Calculated properties

BaThZn₂Si₂ (P-3m1); DFT (r2SCAN); volume 23.7 Å³ per atom
La₄AuSeS₂ (P2/m); r²SCAN+rVV10; volume 27.1 Å³ per atom
NdOBr (P4/nmm); rev-vdW-DF2; volume 20.0 Å³ per atom; vs experiment: volume 20.49 Å³/atom (diffraction)
LaMgNi₂Zn₂ (P-3m1); DFT (r2SCAN); volume 17.6 Å³ per atom
LiBa₂TcH₆ (P-3m1); DFT (r2SCAN); volume 13.3 Å³ per atom
Sc₂PBi (P6₃/mmc), 2 GPa; r²SCAN+SOC; volume 22.0 Å³ per atom
CrZrWN₃ (P3m1); TM; volume 10.2 Å³ per atom
Co₂NbSi (Cmc2₁); DFT (r2SCAN); volume 12.6 Å³ per atom
ordered Hg₀.₂₅Cd₀.₇₅S (P-4m2); Stillinger-Weber (force field); volume 24.9 Å³ per atom
NaZnSH (R-3m); r²SCAN+D3(BJ)-ATM+SOC; volume 16.2 Å³ per atom
Mo5Nb3 (P4/mmm); DFT (r2SCAN); volume 16.4 Å³ per atom
Mn₂Fe₂PdNi₃ (P4/mmm); DFT-PBEsol; volume 11.9 Å³ per atom
C₂₀H₁₄MnS₁₀ (P-1); r²SCAN+rVV10; volume 13.0 Å³ per atom
Pb5Ge3O11 (P3); DFT (r2SCAN); volume 17.2 Å³ per atom; vs experiment: volume 16.76 Å³/atom (diffraction)
PbZnSeTe (P3m1); revTPSS; volume 32.0 Å³ per atom
PbAg₂GeO₄ (I222), 16 GPa; DFT (r2SCAN); volume 13.0 Å³ per atom
Cd₁₅IrO₈Te₈ (P1); DFT (r2SCAN); volume 23.0 Å³ per atom
PbY₅Te₄ (I4/m); DFT (r2SCAN); volume 29.8 Å³ per atom
K4SI2 (I4/mmm); r²SCAN+rVV10; volume 43.6 Å³ per atom
TiPtGe (P4/nmm), (001) in-plane biaxial strain of +1.5%; DFT-PBEsol; volume 18.4 Å³ per atom
C₁₂H₇NO₃ (P-1), 1 GPa; rVV10; volume 9.1 Å³ per atom; vs experiment: C12H7NO3 (P-1) at ambient pressure: volume 10.20 Å³/atom (293 K, diffraction)
Mo₄N₃ (Imm2); r²SCAN+rVV10; volume 11.1 Å³ per atom
La₂Ir₃GeSi₄ (P-4m2), 1.5 GPa; DFT (r2SCAN); volume 17.9 Å³ per atom
SrZr₂NbN₅ (Cmcm); DFT (r2SCAN); volume 13.2 Å³ per atom